First-principles data

Calculations on NaN3 [R-3m] with PBE0@PBE yield a calculated energy gap of 6.1 eV. With hybrid DFT (HSE06), we obtain for monoclinic NbSCl [No. 11] a calculated energy gap of 0.0 eV. With GW (G₀W₀@PBE), we obtain for ZB GaAs a calculated energy gap of 1.2 eV. Experimentally, it has a band gap of 1.43 eV (bulk). Calculations on tetragonal ThTeF₂ [No. 119] with r2SCAN+D4 yield a calculated energy gap of 2.6 eV. Calculations on rhombohedral ScAlSe₃ [No. 160] with r2SCAN+rVV10 yield a calculated energy gap of 1.7 eV. With DFT (PBEsol), we obtain for fcc Cu (+1.6% biaxial strain in the (001) plane) a calculated energy gap of 0.0 eV. In the lab, unstrained Cu (Fm-3m) shows a band gap of 0 eV (a metal, no gap). Calculations on delafossite CuGaO2 [R-3m] (at 10 GPa) with PBEsol+D3(BJ) yield a calculated energy gap of 1.1 eV. When CuGaO2 (R-3m) at ambient pressure is measured, the band gap is 2.55 eV (powder, optical absorption). Calculations on zinc-blende ZnSe [F-43m] (at 2 GPa) with B3PW91 yield a calculated energy gap of 2.7 eV. Experimentally, ZnSe (cubic, F-43m) at ambient pressure has a band gap of 2.8 eV. Calculations on tetragonal CsFe₂As₂ [No. 139] (no spin) with r2SCAN+rVV10 yield a calculated energy gap of 0.0 eV. Experiment gives CsFe2As2 (I4/mmm) a band gap of 0 eV (a metal, no gap). With DFT (PBE), we obtain for Li2FeNbO6 [R3] a calculated energy gap of 1.2 eV. With DFT (PBE), we obtain for Ti2P2As3I3 [Cm] (+1.5% uniaxial strain along [010]) a calculated energy gap of 0.0 eV. Calculations on rhombohedral Al₂TeSe [No. 160] with DFT-LDA yield a calculated energy gap of 0.6 eV. With hybrid DFT (HSE06), we obtain for monoclinic Na₂Ca₃Sb₄ [No. 14] a calculated energy gap of 0.9 eV. Calculations on cubic perovskite RbCaH₃ with hybrid DFT (HSE06) yield a calculated energy gap of 4.5 eV. Calculations on orthorhombic LiGe₂N₃ [No. 36] with hybrid DFT (HSE06) yield a calculated energy gap of 4.4 eV. Experiment gives it a band gap of 3.9 eV (powder, diffuse reflectance). Calculations on TiSiO4 [P21] with hybrid DFT (HSE06) yield a calculated energy gap of 5.9 eV.